Calculated properties

GeVO₄ (space group I4̄)
functional: r2SCAN+U
Curie temperature (Tc): 1.9 K
molecular-field ordering temperature: 2.7 K
TCW: 2.7 K
magnon bandwidth: 4.1 meV
spin wave stiffness parameter Dsw: 5.4 meV Å²
exchange stiffness constant: 0.02 pJ/m

CaAu₂Zn₃ (space group P6/mmm)
functional: DFT (r2SCAN)
E_f: -0.48 eV per atom

rock-salt BaTe (space group Fm-3m), (110) surface, ending in BaTe over BaTe
functional: r2SCAN+rVV10
outward shift δz of outer Ba atoms with respect to mid-slab: -0.17 angstrom
outward shift δz of outer Te atoms with respect to mid-slab: -0.02 angstrom

Sc₂ZrInO (space group P4/mmm)
functional: DFT (r2SCAN)
Sc 3d partial density of states at the Fermi level per eV per Sc atom: 0.79
Zr 4d partial density of states at the Fermi level per eV per Zr atom: 1.28
In 5s partial density of states at the Fermi level per eV per In atom: 0.002
In 5p partial density of states at the Fermi level per eV per In atom: 0.079
O 2p partial density of states at the Fermi level per eV per O atom: 0.078

ordered Hf₀.₅Zr₀.₅O₂ (space group Pc), H–vacancy complex (Hᵢ–V_Zr), alloy with ordered site occupancy
functional: DFT (r2SCAN)
remark: the host may rearrange around v_Zr–H_i(+1); the host may rearrange around v_Zr–H_i(0)
(+1/0) charge transition level above the VBM: 0.45 eV

MgIn₁₂Bi₃ (space group P4/mmm)
functional: DFT (r2SCAN)
real permittivity ε′ at 633 nm: -30
imaginary part of the dielectric constant at a wavelength of 633 nm: 21

Cr₆RhIr₅ (space group Immm)
functional: DFT (r2SCAN)
mean Bader basin volume V_Bader of Cr: 9.7 Å³
mean Bader basin volume V_Bader of Rh: 15.9 Å³
mean Bader basin volume V_Bader of Ir: 17.9 Å³

(0 0 1) Sr₃SiO surface (space group Pnma), 14.1 Å thick
functional: HSE12s
computed Eg: 0.34 eV
expt.: Sr3SiO (Pnma): optical gap = 0.84 eV (from a Tauc plot for a direct gap, at room temperature, by diffuse reflectance, on a pressed powder)

CuAl₅Te₈ (space group C2), at T = 600 K
functional: r2SCAN+rVV10
κph: 2.6 W/mK
κ_lat without phonon-isotope scattering: 2.6 W/mK
lattice thermal conductivity at a grain size of 100 nm: 1.7 W/mK
lattice thermal diffusivity (D_lat): 1.9 mm²/s
isochoric heat capacity Cv: 1.35 MJ/(m³ K)
heat-capacity-weighted anharmonic linewidth (% of frequency): 2.3

YCuOTe (space group P4/nmm)
functional: DFT (r2SCAN)
avg. Bader charge (Y): 2.14 e
avg. Bader charge (Cu): 0.24 e
avg. Bader charge (O): -1.44 e
avg. Bader charge (Te): -0.94 e

Zr₉VO₂₀ (space group P1)
functional: r2SCAN+U and HSE06
ν of the strongest IR band: 456 cm^-1
intensity of the strongest IR band: 8408 km/mol
sum of IR intensities: 36983 km/mol
frequency of the highest polar LO mode: 783 cm^-1

ordered Ga₀.₅Al₀.₅O (space group R3̄m), conduction-band electrons
functional: r2SCAN + SOC
remark: The undoped crystal's own electrons and holes change the coefficient by 10 μV/K or more up to 10²⁰ per cm³ at 300 K, up to 10²⁰ at 600 K and up to 10²⁰ at 900 K, and the second set's often at heavier doping and lower temperature too. Those values, of which some even have their sign reversed, hang on the overlap, and on giving electrons and holes the same relaxation time. r2SCAN can close a real gap. HSE06 gives these bands a gap of 0.08 eV
900 K Seebeck coefficient when doped to 1e+18 carriers per cubic centimeter: 33 μV/K
900 K Seebeck coefficient when doped to 1e+19 carriers per cubic centimeter: 28 μV/K
900 K Seebeck coefficient when doped to 1e+20 carriers per cubic centimeter: -33 μV/K
900 K Seebeck coefficient when doped to 1e+21 carriers per cubic centimeter: -122 μV/K

Zr₂MnZn₆ (space group P3̄m1)
functional: DFT (r2SCAN)
Vzz at the Zr nucleus: 5.80 ×10²¹ V/m²
quadrupole asymmetry parameter for zirconium: 0.02
modulus of the zirconium nuclear quadrupole coupling e²Qq/h: 24.7 MHz
highest NQR transition frequency for Zr: 7.40 MHz
Vzz at the Mn nucleus: 1.54 ×10²¹ V/m²
quadrupole asymmetry parameter for manganese: 0.08

La₂Pd₄SnP₃ (space group P4̄m2)
functional: DFT (r2SCAN)
E_f: -0.98 eV per atom

RbK₂Bi (space group P6̄m2)
functional: r2SCAN+rVV10
ΔE_hull: 22 meV/atom
cohesive energy of the solid: 1.80 eV per atom
ρ: 3.36 g cm⁻³
formation energy with SOC: -0.493 eV per atom

Ca₅Ge₃O₁₁ (space group P1̄)
functional: DFT (r2SCAN)
maximum phonon frequency: 848 cm^-1
frequency of the highest longitudinal optical (LO) mode at the Γ point: 848 cm^-1
mean vibrational frequency: 355 cm^-1
Debye temp. (from avg. phonon frequency): 681 K
max. phononic bandgap width: 146 cm^-1
E_ZPE: 66.1 meV/atom

Sc5Co4Ag (space group P4/mmm)
functional: DFT (r2SCAN)
E_f: -0.31 eV per atom

Al₂C (space group P6₃/mmc), neutral Al-on-C antisite, supercell size: 54 atoms, chemical potential limit: C-rich
functional: DFT-LDA
remark: doubtful: it includes the strain energy of another functional's geometry
energy of formation: 5.27 eV

RuAl₂Sn₄ (space group Pmma)
functional: DFT (r2SCAN)
average volume per atom: 24.9 Å3/atom

V₂AlN (space group P6₃/mmc)
functional: DFT (r2SCAN)
avg. Bader charge (V): 0.93 e
avg. Bader charge (Al): -0.16 e
avg. Bader charge (N): -1.69 e

Ca2IrPdSn4 (space group Amm2), 193Ir Mössbauer spectrum
functional: DFT (r2SCAN)
chemical isomer shift of Ir relative to iridium metal: -0.46 mm/s

Rb₂GdYO₄ (space group P3̄m1)
functional: DFT (r2SCAN)
Vzz at the Rb nucleus: -12.5 ×10²¹ V/m²
quadrupole asymmetry parameter for rubidium: 0.00
modulus of the rubidium nuclear quadrupole coupling e²Qq/h: 40.4 MHz
highest NQR transition frequency for Rb: 20.2 MHz
Vzz at the Gd nucleus: 17.3 ×10²¹ V/m²
quadrupole asymmetry parameter for gadolinium: 0.00

La6BiSe5 (space group C2/m)
functional: r2SCAN+rVV10
n(La 5d) per atom summed over filled states: 2.1
n(La 4f) per atom summed over filled states: 0.2
mean energy of the filled lanthanum 4f states measured from the Fermi level: -2.17 eV
n(Bi 6s) per atom summed over filled states: 1.5
mean energy of the filled bismuth 6s states measured from the Fermi level: -11.00 eV
n(Bi 6p) per atom summed over filled states: 3.6

Ta₂WCo₅ (space group Pmmm), pressure: 12 GPa
functional: DFT (r2SCAN)
density of states within about 0.2 eV of the Fermi energy: 0.811 states/eV per atom

scheelite-type lead tungstate, temperature: 900, bands: hse06, carriers: electrons, doping: 19
functional: strained cells' levels (r2SCAN, without spin-orbit coupling)
electron DP constant: 0.6 eV

Ta₃SbSe₆ (space group P6₃22)
functional: DFT (r2SCAN)
bulk modulus B0: 65 GPa

K2TeO3 (space group P-3), F on O's site, in the growth that favours it most
functional: r2SCAN with HSE06 band edges
charge-state +1 formation energy (EF at the VB maximum): -1.52 eV
charge-state 0 formation energy (EF at the VB maximum): 1.65 eV
charge-state -1 formation energy (EF at the VB maximum): 4.57 eV

KBiCu2Cl6 (space group R-3)
functional: r2SCAN+rVV10
E_f: -1.17 eV per atom

CaAg₂IrF₈ (space group P2/m)
functional: DFT (r2SCAN)
Curie temperature (Tc): 84 K
molecular-field ordering temperature: 163 K
TCW: 163 K
magnon bandwidth: 193 meV

cubic Sc2O3 (space group Ia-3), interstitial H
functional: hybrid DFT (HSE06)
(+1/-1) charge transition level above the VBM: 3.79 eV
(+1/-1) charge transition level below the CBM: 1.90 eV

ordered ZrNiPdIn₀.₅Al₀.₅ (space group P4̄m2)
functional: DFT (r2SCAN)
n(Zr 4d) per atom summed over filled states: 3.0
mean energy of the filled zirconium 4d states measured from the Fermi level: -2.76 eV
n(Ni 3d) per atom summed over filled states: 8.9
mean energy of the filled nickel 3d states measured from the Fermi level: -1.83 eV
n(Pd 4d) per atom summed over filled states: 9.2
mean energy of the filled palladium 4d states measured from the Fermi level: -3.92 eV

Ca₃HgCl₈ (space group R3̄m)
functional: DFT (r2SCAN)
bandgap (r2SCAN, SOC not included): 2.80 eV